compound, source, cell volume [Å³]
"C4H3CdI2N2 (P21/c, 48 atoms per cell, 223 K, diffraction)", experimental, 795.6
"RbAg5Se3 (P4/nbm, Z = 2, diffraction)", experimental, 411
"C8H2Cl2O3 (C2/c, Z = 4, 297 K, diffraction)", experimental, 799.2
"RbSmSe2 (R-3m, hexagonal axes, 12 atoms per cell, 153 K, diffraction)", experimental, 375.1
"C6H11O2N (P-1, Z = 2, 293 K, diffraction)", experimental, 322.9
"Mo2FeB2 (P4/mbm, Z = 2, powder)", experimental, 106
"BaTiO3 (cubic perovskite, Pm-3m, 5 atoms per cell)", experimental, 64.48
"Sc2Co12P7 (P-6, 21 atoms per cell, X-ray diffraction)", experimental, 246.2
"CdSe (sphalerite, F-43m, 8 atoms per cell)", experimental, 225.2
"LaPtIn (hexagonal ZrNiAl-type, P-62m, 9 atoms per cell, 300 K, powder XRD)", experimental, 212.2
"PbTe (Fm-3m, Z = 4, single crystal, undoped)", experimental, 269.7
"C7H7N5O3 (P-1, Z = 2, 295 K, diffraction)", experimental, 383.7
"K2Ni3S4 (Fddd, 72 atoms per cell, diffraction)", experimental, 1497
"LaGaO3 (trigonal, R-3c, hexagonal axes, Z = 6)", experimental, 357.5
"YbBPd3 (Pm-3m, 5 atoms per cell, diffraction)", experimental, 68.32
"Ni2P2O7 (P21/c, Z = 2, diffraction)", experimental, 229.3
"EuAl2Si2 (P-3m1, 5 atoms per cell, 295 K, powder X-ray diffraction)", experimental, 109.7
"C21H21ClO3Sn (R3, hexagonal axes, Z = 3, 293 K, diffraction)", experimental, 1507
"Sc2Mn2O7 (Fd-3m, Z = 8, powder X-ray diffraction)", experimental, 883.8
"U2RhIn8 (tetragonal Ho2CoGa8-type, P4/mmm, 11 atoms per cell, single crystal X-ray diffraction)", experimental, 254.3
"ZrPd2In (Fm-3m, Z = 4, polycrystal, powder X-ray diffraction)", experimental, 281.4
"HgAl2Te4 (defect chalcopyrite, I-4, Z = 2, 298 K, structure assignment marked uncertain)", experimental, 436.5
"ScMn2 (P63/mmc, 12 atoms per cell, powder)", experimental, 181
"HfRhSn (P-62c, Z = 6, single crystal, single-crystal X-ray diffraction)", experimental, 331.7
"NdS (rocksalt, Fm-3m, Z = 4, powder XRD)", experimental, 184.6
"CuP2H8CN2O5 (C2/c, Z = 4, 100 K, diffraction)", experimental, 745.3
"C9H9BrO5 (P-1, 48 atoms per cell, 120 K, diffraction)", experimental, 501.3
"MnCl2 (C19, R-3m, hexagonal axes, 9 atoms per cell)", experimental, 206.5
"NdMn2O5 (Pbam, 32 atoms per cell, diffraction)", experimental, 368.8
"ZnFe2O4 (spinel, Fd-3m, Z = 8, ceramic, 295 K, X-ray diffraction)", experimental, 603.4
"C5H11N2O5 (C2, Z = 4, 130 K, diffraction)", experimental, 803
"VIr3 (Pm-3m, 4 atoms per cell, diffraction)", experimental, 55.39